Q: What does DFT (r2SCAN) give for orthorhombic LaNiH4 (Cmcm)?
A: The net moment is 0.00 μB per atom.

Q: What does DFT (r2SCAN) give for hexagonal NaMg(CO3)F (P-6)?
A: The density is 2.64 g/cm³ and the cohesive energy is 5.23 eV/atom.

Q: What does hybrid DFT (HSE06) give for zircon-type ScPO4 (I41/amd) (-1.5% uniaxial strain along [110])?
A: The calculated band gap is 6.78 eV.
As measured, unstrained ScPO4 (I41/amd) has a band gap of 7.2 eV.

Task: estimate the PET-MAD, harmonic (on a structure that the potential relaxed and DFT didn't) result for hexagonal ZrH3 (P63/mmc).
Answer: lowest optical phonon at Γ (negative if imaginary) by a learned potential -115 cm⁻¹, highest phonon at Γ without the LO shift by a learned potential 1446 cm⁻¹, lowest phonon among the waves that double the cell (negative if imaginary) by a learned potential -345 cm⁻¹, most imaginary phonon (negative, or 0 if there is none) by a learned potential -494 cm⁻¹ and top of the phonon spectrum by a learned potential 1508 cm⁻¹